crystal & space group & system & measured & functional & result \\
\hline
HfSrP$_2$O$_8$ & C2/m, No. 12 & - & - & HSE & lattice parameter a 8.405 angstrom; lattice parameter b 5.315 angstrom; length of lattice vector c 7.567 angstrom \\
Heusler Co2FeGe & Fm-3m & - & a = 5.743 Å (powder X-ray diffraction) & optB86b-vdW & lattice parameter a 5.691 angstrom \\
Sn$_2$Ni$_3$Cu$_2$ & C2/m, No. 12 & at 9 GPa & - & r²SCAN & lattice parameter a 11.03 angstrom; lattice parameter b 3.955 angstrom; length of lattice vector c 4.800 angstrom; calculated density 8.758 g/cm³; mean distance to the closest neighbouring atom 2.396 angstrom; distance from copper to the closest atom in its first coordination shell 2.355 angstrom \\
ZnNi$_2$Co & P4mm, No. 99 & - & - & GGA-PBEsol & lattice parameter a 2.514 angstrom; length of lattice vector c 6.923 angstrom; calculated density 9.175 g/cm³; mean distance to the closest neighbouring atom 2.444 angstrom \\